compound & symmetry & system & method & remark & result & expt. \\
\hline
trigonal intermetallic Ni$_{7}$Cu$_{2}$ & P$\bar{3}$1m, No. 162 & 8 GPa & DFT (PBEsol) & - & unit cell dimension a 4.214 Å; lattice constant c 5.973 Å; calculated density 9.726 g/cc; mean nearest-neighbor separation 2.419 Å; shortest bond length from Ni to its first coordination sphere 2.412 Å; distance from nickel to the furthest atom in its first coordination sphere 2.449 Å & - \\
monoclinic BiSb$_{5}$S$_{2}$Te$_{7}$ & Cm, No. 8 & - & rVV10 & - & unit cell dimension a 22.42 Å; b-axis lattice constant 4.320 Å; lattice constant c 10.35 Å; calculated density 6.040 g/cc; mean nearest-neighbor separation 2.974 Å; interaxial angle β in the conventional cell 103.0 deg & - \\
tetragonal ordered Sn$_{0.8}$Ge$_{0.2}$Te & I4/mmm, No. 139 & under uniaxial strain of -1.5% in the [001] direction & DFT (r2SCAN) & - & unit cell dimension a 4.459 Å; lattice constant c 31.01 Å; calculated density 6.386 g/cc; mean nearest-neighbor separation 3.062 Å; shortest bond length from Te to its first coordination sphere 2.986 Å; distance from tellurium to the furthest atom in its first coordination sphere 3.185 Å & - \\
orthorhombic SrSn$_{2}$Se$_{4}$ (strontium tin selenide) & Fdd2, No. 43 & - & RPBE & it relaxed far from the starting structure & unit cell dimension a 22.328 Å; b-axis lattice constant 21.982 Å; lattice constant c 15.965 Å & a = 21.892, b = 21.893, c = 13.547 Å (293 K, diffraction, on the paper's own axes) \\
cubic intermetallic TiV$_{2}$ & Fd$\bar{3}$m, No. 227 & - & DFT (r2SCAN) & - & unit cell dimension a 7.093 Å & - \\
trigonal Ba$_{3}$Se$_{2}$Te & P$\bar{3}$m1, No. 164 & - & DFT (r2SCAN) & - & unit cell dimension a 4.791 Å; lattice constant c 11.77 Å; calculated density 4.951 g/cc; mean nearest-neighbor separation 3.369 Å & - \\
tetragonal intermetallic Pt$_{2}$Pd$_{9}$Cu & P4/mmm, No. 123 & - & DFT (r2SCAN) & - & unit cell dimension a 3.894 Å; lattice constant c 11.64 Å & - \\
InCrFBr2 & P4/mmm & - & DFT (r2SCAN) & - & unit cell dimension a 5.458 Å; lattice constant c 3.952 Å; calculated density 4.875 g/cc; mean nearest-neighbor separation 2.556 Å; average nearest-neighbor distance around Br (CN = 2) 2.729 Å & - \\